compound & space group & case & method & remark & result & measured \\
\hline
ordered Ta$_{1.5}$Nb$_{0.5}$B$_{2}$S & P3m1 & - & r2SCAN+rVV10 & - & cell volume per atom 13.7 Å³ per atom & - \\
GaTeI & P21/c & - & G0W0@r2SCAN (with r2SCAN's spin-orbit coupling added) & - & computed spin-orbit-corrected G0W0 minimum direct gap 2.39 eV; computed direct QP gap minus fundamental QP gap (G_0W_0, SOC included) 0.00 eV & - \\
GaSb–38% AlSb solid solution with 10^19.9 cm⁻³ Zn doping, grown at 500 °C (anion share 0.55) & - & - & HSE (33% exact exchange) defect energies in mass action & - & common logarithm of the number of holes per cubic centimeter 19.90; log10 of the compensating charge concentration in cm⁻³ 15.07; base-10 logarithm of the equilibrium solubility in cm⁻³ 20.14; chemical potential excess over saturation -0.103 eV & - \\
Mg in a 250 nm Ga$_{18}$In$_{18}$N$_{36}$ layer doped at 1 × 10¹⁸ cm⁻³ & - & - & VASP (PBE+U) & - & transition level referenced to the VBM 0.1006 eV; log10(τ$_{SRH}$) -3.16 s; OCV 1.34 V; log₁₀ J$_{d}$ -28.4 A/cm² & - \\
CoCs$_{3}$CuO$_{5}$ & C2/m & - & DFT-PBEsol & - & crystal density 4.37 g/cc & - \\
silver bismuth sulphide (AgBiS$_{2}$) & I4$_{1}$/amd & - & DFT-r2SCAN & - & crystal density 7.04 g/cc; energy relative to competing phases 41 meV atom⁻¹; crystal binding energy relative to isolated atoms 3.04 eV atom⁻¹ & AgBiS2 (matildite, P-3m1): density 6.9 g/cm³ (specific gravity of mineral) \\
Cr & Im-3m & at 2 GPa & PET-OMAD-S (machine-learned potential) & - & polycrystalline longitudinal elastic wave velocity v$_{l}$ 6.989 km s⁻¹; polycrystalline shear wave velocity 3.490 km s⁻¹; Debye characteristic temperature from elastic data 523.9 K & Cr (Im-3m) at ambient pressure: longitudinal speed of sound 6.65 km/s (polycrystal, 293 K), transverse speed of sound 4.03 km/s (polycrystal, 293 K), Debye temperature 630 K (compiled low-temperature limit) \\
ordered Mg$_{0.5}$Zn$_{0.5}$Si$_{0.5}$Ge$_{0.5}$O$_{3}$ & R3 & - & DFT-PBE & - & computed bandgap 3.45 eV & - \\
BaO$_{6}$PbTi$_{2}$ & P4mm & - & DFT-HSE06 & - & net magnetic moment μ 0.00 μB/atom & - \\
Cs2GaAlH6 & C2/m & - & DFT-r2SCAN & - & crystal density 3.00 g/cc; energy relative to competing phases 25 meV atom⁻¹; crystal binding energy relative to isolated atoms 2.47 eV atom⁻¹ & - \\
ordered Sn$_{0.5}$Si$_{1.5}$Ge$_{3}$Pb & P31m & antimony substitutional on lead, substituted fraction x = 1/6 & DFT (LDA) & - & computed energy of the lowest unoccupied state relative to the highest occupied state 0.000 eV & - \\
AlNaO$_{4}$Si & I-4 & - & DFT-r2SCAN & - & cell volume per atom 13.3 Å³ per atom & AlNaO4Si (P32): volume 13.44 Å³/atom (300 K, diffraction) \\
Li$_{2}$MgPb & Fm-3m & - & PET-OMAD-S (machine-learned potential) & - & bulk modulus K 29 GPa & - \\
ClTi$_{2}$ & P-3m1 & - & rev-vdW-DF2 & - & exfoliation energy 18.9 meV/Å^2 & - \\
MgAl2S4 & R-3m & - & DFT-r2SCAN & - & crystal density 2.32 g/cc; energy relative to competing phases 27 meV atom⁻¹; crystal binding energy relative to isolated atoms 4.33 eV atom⁻¹ & - \\
indium(II) sulfide (InS) & - & two-dimensional crystal, bilayer, one layer rotated by 180°, S directly above In & PET-OMat-S+D3(BJ) (machine-learned potential) & - & interlayer binding energy of the bilayer 0.292 J/m² & - \\
B$_{2}$TaZr & P4/mmm & in the unit cell of ZrTaC$_{2}$ & DFT-PBEsol & - & phonon contribution to the basal-plane electrical resistivity at 300 K 4.539 μΩ·cm; phonon-limited resistivity along the c axis at 300 K 4.447 μΩ·cm; electron-phonon mass enhancement parameter λ 0.238; mean free path of electrons at 300 K 21.82 nm & - \\
AlAu$_{2}$Hf & Fm-3m & - & MS2 & doubtful & mean carrier speed at the Fermi energy 8.142 10⁵ m/s & - \\
PbFe2V2O8F2 & C2/m & - & r2SCAN+U & - & net magnetic moment μ 0.00 μB/atom & - \\
Al & Fm-3m & - & SCAN & - & N(E) within ~0.2 eV of E$_{F}$ 0.370 states/eV per atom; mean carrier speed at the Fermi energy 15.25 10⁵ m/s & - \\
rhombohedral germanium(II) telluride & - & at 3 GPa & DFT-r2SCAN & - & (V − V$_{0}$)/V$_{0}$ -7.330 % & - \\
PdBi2 & Pa-3 & - & isotropic Eliashberg theory in PBEsol & - & T$_{c}$ (isotropic Migdal–Eliashberg) 0.3 K & PdBi2 (phase not stated): superconducting temperature 1.7 K (half of normal resistance lost) \\
BiMoNaO$_{6}$ & R3 & - & r2SCAN+U & - & crystal density 5.99 g/cc; energy relative to competing phases 204 meV atom⁻¹ & - \\
GaAs–40% AlAs solid solution with 10^19 cm⁻³ Be doping, grown at 900 °C (anion share 0.7) & - & - & our DFT code (r2SCAN) & - & common logarithm of the number of holes per cubic centimeter 19.00; acceptor depth 0.0352 eV; chemical potential excess over saturation -0.734 eV & - \\
LaNi$_{3}$ & R-3m & - & DFT-PBE & - & crystal density 8.46 g/cc; energy relative to competing phases 2 meV atom⁻¹; crystal binding energy relative to isolated atoms 4.94 eV atom⁻¹; density of states at the Fermi energy 1.00 per eV per atom & - \\
Sr2LuTaO6 & I4/m & - & r2SCANh & - & formation energy from the elements -3.48 eV atom⁻¹ & - \\
Mn$_{2}$O$_{4}$Tc & Imma & - & r2SCAN+U & - & crystal density 5.37 g/cc; energy relative to competing phases -27 meV atom⁻¹ & - \\
InNb$_{3}$O$_{6}$ & Immm & - & DFT-r2SCAN & - & cell volume per atom 12.6 Å³ per atom & - \\
BaO$_{3}$Tc & Pm-3m & - & DFT-r2SCAN & - & crystal density 7.17 g/cc; crystal binding energy relative to isolated atoms 5.78 eV atom⁻¹ & - \\
LaPb3 & Pm-3m & - & DFT-PBEsol & - & bulk modulus K 55 GPa & - \\
I$_{10}$Nb$_{4}$O$_{5}$ & P2 & - & HSE06+D3 & - & computed smallest valence-to-conduction band separation at the same k-point 1.44 eV; computed energy gap including spin-orbit interaction 1.33 eV; crystal density 5.17 g/cc; energy relative to competing phases 37 meV atom⁻¹ & - \\
Cs2ScTaTe6 & Fm-3m & - & DFT-r2SCAN & - & net magnetic moment μ 0.00 μB/atom & - \\